Calculated properties

r2SCAN meta-GGA run on cubic zinc manganese sulfide (Zn3MnS4) (P-43m) finished: convex hull distance ΔE_hull = 17 meV atom⁻¹, cohesive energy per atom = 3.43 eV atom⁻¹, calculated density = 3.91 g/cm3
r²SCAN+rVV10 run on tetragonal silver indium gallium telluride (Ag2InGaTe4) (I-4) finished: shortest Ga–Te distance = 2.63 Å, shortest Ag–Te distance = 2.76 Å, shortest In–Te distance = 2.80 Å
r²SCAN+rVV10 run on two-layer GaSe slab (remark: this method failed a lab check: work of separation) finished: interfacial work of separation = 0.238 J/m^2
r2SCAN meta-GGA run on B2 CoGa (Pm-3m) finished: bulk modulus B_0 = 186 GPa
r²SCAN+rVV10 with HSE06 band edges run on orthorhombic MgCd2Se2S (Cmc2_1), nitrogen-for-sulfur substitution, at the defect's most favorable μ limit (remark: further charges may be stable) finished: formation energy in the 0 charge state with the Fermi level at the valence band maximum = 2.77 eV, formation energy in the -1 charge state with the Fermi level at the valence band maximum = 3.37 eV
r2SCAN meta-GGA run on trigonal lanthanum silver zinc arsenide (LaAgZnAs2) (P3m1) finished: electric field gradient V_zz at Zn = -1.42 ×10²¹ V/m², zinc electric field gradient (EFG) asymmetry parameter = 0.00, magnitude of the Zn quadrupole coupling constant = 4.20 MHz, highest NQR transition frequency for Zn = 1.26 MHz
r²SCAN+SOC run on monoclinic SiPN3 (P2_1), hole carriers finished: thermopower S with 1e+18 carriers/cm³ at 600 K = 758 uV/K, thermopower S with 1e+19 carriers/cm³ at 600 K = 560 uV/K, thermopower S with 1e+20 carriers/cm³ at 600 K = 363 uV/K, thermopower S with 1e+21 carriers/cm³ at 600 K = 175 uV/K
r2SCAN meta-GGA run on kagome Fe3Sn2 finished: average phonon frequency of the Fe atoms = 178 cm^-1, average phonon frequency of the Sn atoms = 127 cm^-1
r2SCAN meta-GGA run on LiNiPaS3 (P21/m) finished: electric field gradient V_zz at Li = -0.062 ×10²¹ V/m², lithium electric field gradient (EFG) asymmetry parameter = 0.21, magnitude of the Li quadrupole coupling constant = 0.060 MHz, highest NQR transition frequency for Li = 0.030 MHz, electric field gradient V_zz at Ni = 3.34 ×10²¹ V/m², nickel electric field gradient (EFG) asymmetry parameter = 0.46
r2SCAN meta-GGA run on tetragonal intermetallic Ti2Pt9Al (P4/mmm) finished: interband contribution to ε_2 at 0.5 eV = 20, interband contribution to ε_2 at 0.75 eV = 34, interband contribution to ε_2 at 1 eV = 49, interband contribution to ε_2 at 1.25 eV = 36, interband contribution to ε_2 at 1.5 eV = 33, interband contribution to ε_2 at 2 eV = 40
r2SCAN meta-GGA run on rhombohedral intermetallic La2YCu2Ga2 (R-3m) finished: real part of the dielectric function at 633 nm = -8.3, imaginary permittivity ε″ at 633 nm = 21
r²SCAN shifted to the HSE06 gap run on monoclinic cerium tungsten oxide (CeWO5) (C2/c) finished: refractive index extrapolated to infinite wavelength = 2.36, clamped-ion dielectric permittivity ε(∞) = 5.55, real refractive index (589 nm) = 2.50, static electronic birefringence = 0.331, Δn(589 nm) = 0.389, V-number = 12
TM run on tetragonal Rb2ZnGeTe4 (I-42m) finished: conduction-band effective mass = 0.33 m0
HSEsol run on monoclinic silver cadmium indium bromide (AgCd8In15Br32) (Cm) finished: ΔH_f = -0.80 eV atom⁻¹
r2SCAN meta-GGA run on monoclinic cerium platinum silicide (Ce2PtSi2) (C2/m) finished: ΔH_f = -1.02 eV atom⁻¹
r²SCAN+rVV10 and r²SCAN run on hexagonal BaZnOTe (P6_3mc) finished: mean LO phonon frequency ω_LO = 32 meV
r²SCAN+rVV10 and r²SCAN run on tetragonal In2AsP (P-4m2) finished: wavenumber ν̃ of the most intense IR line = 302 cm^-1, absolute infrared intensity of the most intense band = 566 km/mol, summed IR intensity ΣI_IR = 1276 km/mol, maximum polar-mode LO frequency ω_LO = 324 cm^-1
DFT (PBEsol) run on cubic iridium germanide (Ir3Ge) (Pm-3m), keeping the Ni3Ge lattice finished: bulk modulus B_0 = 955 GPa
HSE06 hybrid DFT run on monoclinic sodium heptafluoroniobate (C2/c) finished: theoretical minimum direct band gap = 6.98 eV, bandgap calculated with spin–orbit coupling (SOC) = 6.97 eV
DD-RSH-CAM run on orthorhombic mercury cadmium selenide (HgCd3Se4) (Pmn2_1), indium-for-cadmium substitution, on the 4b lattice site at 0.25, 0.67, 0.0 finished: (+/0) defect level above the top of the valence band = 1.56 eV, (+/0) defect level below the bottom of the conduction band = 0.00 eV
r2SCAN meta-GGA run on rhombohedral intermetallic Zr3TaCo8 (R3m), (10-17)-oriented surface finished: γ_surf = 2.43 J/m^2
r2SCAN meta-GGA run on SrCuSeF (P4/nmm), neutral F vacancy, F-rich finished: formation energy E_f = 6.79 eV
r2SCAN meta-GGA run on hexagonal intermetallic Cu6InSn (P-6m2), +0.75% equibiaxial strain in (0001) finished: lattice parameter a = 5.539 Å, unit-cell edge length c = 4.252 Å, calculated density = 9.038 g/cm3, mean nearest-neighbour distance = 2.611 Å, shortest Cu nearest-neighbour distance = 2.570 Å, longest Cu bond length in the first coordination shell = 2.969 Å
r2SCAN meta-GGA run on monoclinic intermetallic La2NiSn2 (C2/m) finished: interband contribution to ε_2 at 3 eV = 12, interband contribution to ε_2 at 5 eV = 7.7
r²SCAN+rVV10 run on amorphous Ti40Al33Hf27 oxide (remark: a learned potential made the glass) finished: isochoric specific heat capacity from harmonic phonons at 100 K = 0.166 J g⁻¹ K⁻¹, isochoric specific heat capacity from harmonic phonons at 150 K = 0.269 J g⁻¹ K⁻¹, isochoric specific heat capacity from harmonic phonons at 200 K = 0.355 J g⁻¹ K⁻¹, isochoric specific heat capacity from harmonic phonons at 250 K = 0.422 J g⁻¹ K⁻¹, isochoric specific heat capacity from harmonic phonons at 300 K = 0.473 J g⁻¹ K⁻¹, isochoric specific heat capacity from harmonic phonons at 400 K = 0.540 J g⁻¹ K⁻¹
r2SCAN meta-GGA run on cubic intermetallic LiTaIr2 (Fm-3m) finished: Ta 5d orbital occupancy per atom = 3.9, normalized first moment of the occupied Ta 5d projected density of states about E_F = -4.09 eV, Ir 5d orbital occupancy per atom = 8.0, normalized first moment of the occupied Ir 5d projected density of states about E_F = -3.77 eV
r2SCAN meta-GGA run on delta′-dititanium nitride (remark: metallic, and in good metals electrons carry most of the heat) finished: electronic thermal conductivity κ_e at 300 K estimated using the Wiedemann-Franz law = 19 W m-1 K-1, bulk modulus divided by modulus of rigidity = 1.68, longitudinal speed of sound = 8.46 km s⁻¹, transverse elastic wave velocity v_t = 4.87 km s⁻¹, Debye sound velocity v_D = 5.41 km s⁻¹, Debye temperature = 693 K, minimum lattice thermal conductivity κ_min = 1.9 W m-1 K-1
WC run on PrMo2Si2C (P4/mmm), -0.75% biaxial strain in the (001) plane (remark: 4f levels left out) finished: theoretical bandgap energy = 0.00 eV
r2SCAN meta-GGA run on MgNi3P2 (C2/m) finished: density of electronic states at ε_F = 0.43 per eV per atom
r2SCAN meta-GGA run on tetragonal intermetallic Fe3Pt (I4/mmm) finished: net magnetization = 2.06 T, spin polarization at E_F = -48 %; vs observed: Fe0.75Pt0.25 (Pm-3m): saturation moment per atom = 2.15 μB
r²SCAN+SOC run on cubic RhPSe (P2_13) (remark: The undoped crystal's own electrons and holes change the coefficient by 10 μV/K or more up to 10¹⁸ per cm³ at 900 K, and the second set's often at heavier doping and lower temperature too. Those values hang on the gap, and on giving electrons and holes the same relaxation time. r2SCAN usually makes a gap too narrow. HSE06 gives these bands a gap of 1.79 eV) finished: undoped Seebeck coefficient at 900 K = 385 uV/K
r2SCAN meta-GGA run on Mg2HgZnS4 (I-42m), (110) surface, ending in S over 2 Mg, from the bulk band edges finished: surface electron affinity = 4.00 eV